DFT results

* niobium aluminum antimonide Nb12Al3Sb (Pmmm): r2SCAN energy above hull 32 meV/atom, cohesive energy 5.91 eV/atom, states at Fermi level 1.29 per eV per atom, unenhanced Sommerfeld coefficient 48.6 mJ/(mol K²), density 7.73 g/cm³, formation energy with spin-orbit coupling -0.256 eV/atom
* HP-potassium triborate (KB3O5): r2SCAN vibrational entropy (50 K) 8.1 J/(mol K), vibrational entropy (100 K) 28.8 J/(mol K), vibrational entropy (200 K) 72.9 J/(mol K), vibrational entropy (298 K) 113.4 J/(mol K), vibrational entropy (600 K) 218.7 J/(mol K), vibrational entropy (1000 K) 317.7 J/(mol K) [observed: K2B6O10 (phase not stated): standard entropy 251 J/(mol K)]
* Nb3Ru4Ga (R-3m): r2SCAN energy above hull 55 meV/atom, cohesive energy 6.31 eV/atom, states at Fermi level 0.72 per eV per atom, unenhanced Sommerfeld coefficient 13.52 mJ/(mol K²), density 10.31 g/cm³
* silver nickel oxide Ag2NiO2 (C2/m): PBEsol+DMFT at 600 K, paramagnetic mass enhancement by DMFT 3.46, electronic heat capacity coefficient γ by DMFT, per formula unit 36.5 mJ/(mol K²), largest instantaneous local moment along one axis by DMFT 1.53 μB, paramagnet's largest lasting local moment along one axis by DMFT 1.13 μB, paramagnet's gap by DMFT 0.0 eV [observed: Sommerfeld coefficient 18.8 mJ/(mol K²) (below 11 K, by heat-relaxation calorimetry, on a powder), band gap 0 eV (a metal, no gap)]
* intermetallic Rh3Sn (P63/mmc): PBEsol+DMFT electronic heat capacity coefficient γ 10.108 mJ/(mol K²)
* intermetallic PdAu6Al2 (C2/m): r2SCAN energy above hull 26 meV/atom, cohesive energy 3.83 eV/atom, states at Fermi level 0.30 per eV per atom, unenhanced Sommerfeld coefficient 6.30 mJ/(mol K²), density 14.73 g/cm³, formation energy with spin-orbit coupling -0.307 eV/atom
* intermetallic Cu5ZnIn2 (P4/mmm): r2SCAN energy above hull 79 meV/atom, cohesive energy 3.21 eV/atom, states at Fermi level 0.22 per eV per atom, unenhanced Sommerfeld coefficient 4.16 mJ/(mol K²), density 8.99 g/cm³
* intermetallic Sr3Ag4Au4 (Immm): r2SCAN energy above hull 40 meV/atom, cohesive energy 3.27 eV/atom, states at Fermi level 0.32 per eV per atom, unenhanced Sommerfeld coefficient 8.2 mJ/(mol K²), density 9.12 g/cm³, formation energy with spin-orbit coupling -0.488 eV/atom
* HfZrRu2Sb2 (P-4m2): PBEsol+DMFT electronic heat capacity coefficient γ 19.548 mJ/(mol K²)
* titanium tantalum gallium carbide Ti3TaGa2C2 (P3m1): r2SCAN energy above hull 8 meV/atom, cohesive energy 6.17 eV/atom, states at Fermi level 0.37 per eV per atom, unenhanced Sommerfeld coefficient 6.96 mJ/(mol K²), density 7.39 g/cm³, formation energy with spin-orbit coupling -0.809 eV/atom
* intermetallic Fe3Sn2 (R-3m): PBEsol+DMFT electronic heat capacity coefficient γ 120.00 mJ/(mol K²)
* intermetallic Y3Ni2 (R-3): r2SCAN energy above hull 29 meV/atom, cohesive energy 4.61 eV/atom, states at Fermi level 1.07 per eV per atom, unenhanced Sommerfeld coefficient 12.65 mJ/(mol K²), density 5.66 g/cm³ [observed: Y3Ni2 (P41212): density 5.52 g/cm³ (X-ray density, X-ray diffraction)]
* K2Mn3V2O8(CO3) (P63/m): r2SCAN+U isochoric heat capacity (50 K) 65 J/(mol K), isochoric heat capacity (100 K) 175 J/(mol K), isochoric heat capacity (200 K) 294 J/(mol K), isochoric heat capacity (298 K) 352 J/(mol K), isochoric heat capacity (600 K) 428 J/(mol K), isochoric heat capacity (1000 K) 454 J/(mol K)
* ordered Ta1.5Nb0.5Ni (Fmm2): PBEsol+DMFT electronic heat capacity coefficient γ 8.796 mJ/(mol K²)
* magnesium peroxide (MgO2) (Pa-3): r2SCAN lowest optical phonon at the zone centre (negative if imaginary) 228.0 cm⁻¹, mean linear thermal expansion coefficient at 300 K 8.068 10⁻⁶/K, mean Grüneisen parameter at 300 K 1.131, heat capacity at constant pressure at 300 K 53.52 J/(mol K), entropy at 298.15 K 40.89 J/(mol K)
* stannite-type Cu2HgGeTe4: r2SCAN+rVV10 energy above hull 1 meV/atom, cohesive energy 3.01 eV/atom, states at Fermi level 0.03 per eV per atom, unenhanced Sommerfeld coefficient 0.56 mJ/(mol K²), density 6.71 g/cm³, formation energy with spin-orbit coupling -0.123 eV/atom [observed: density 6.743 g/cm³ (tetragonal, calculated from X-ray cell)]
* intermetallic ReMnIr6 (P4/mmm): r2SCAN energy above hull 0.0 meV/atom, cohesive energy 6.93 eV/atom, states at Fermi level 0.61 per eV per atom, unenhanced Sommerfeld coefficient 11.44 mJ/(mol K²), density 20.45 g/cm³, formation energy with spin-orbit coupling -0.235 eV/atom
* amorphous In50Zn50 oxide: r2SCAN+rVV10 (remark: a learned potential made the glass) vibrational entropy at 300 K 2.78 k_B per atom, zero-point energy 58.3 meV/atom
* intermetallic Sc6Ni16Al7 (Fm-3m): r2SCAN energy above hull 0.0 meV/atom, cohesive energy 4.87 eV/atom, states at Fermi level 0.75 per eV per atom, unenhanced Sommerfeld coefficient 51.0 mJ/(mol K²), density 5.91 g/cm³
* BaSrCu3AmO7 (Pmm2): r2SCAN cohesive energy 4.87 eV/atom, states at Fermi level 0.37 per eV per atom, unenhanced Sommerfeld coefficient 11.3 mJ/(mol K²), density 7.53 g/cm³, formation energy with spin-orbit coupling -1.996 eV/atom
* intermetallic LaAu3Al2 (Cmmm): r2SCAN energy above hull 58 meV/atom, cohesive energy 4.27 eV/atom, states at Fermi level 0.42 per eV per atom, unenhanced Sommerfeld coefficient 5.88 mJ/(mol K²), density 10.9 g/cm³, formation energy with spin-orbit coupling -0.733 eV/atom
* strontium cobalt niobium nitride SrCoNb2N4 (Cmcm): r2SCAN energy above hull 47 meV/atom, cohesive energy 5.79 eV/atom, states at Fermi level 0.11 per eV per atom, unenhanced Sommerfeld coefficient 2.08 mJ/(mol K²), density 6.87 g/cm³
* EuRh(PO4)2 (C2/m): r2SCAN energy above hull 13 meV/atom, cohesive energy 5.43 eV/atom, states at Fermi level 0.55 per eV per atom, unenhanced Sommerfeld coefficient 15.5 mJ/(mol K²), density 5.04 g/cm³
* platinum copper boride Pt2Cu5B (Pbam): r2SCAN energy above hull 79 meV/atom, cohesive energy 4.70 eV/atom, states at Fermi level 0.31 per eV per atom, unenhanced Sommerfeld coefficient 5.84 mJ/(mol K²), density 12.49 g/cm³, formation energy with spin-orbit coupling -0.066 eV/atom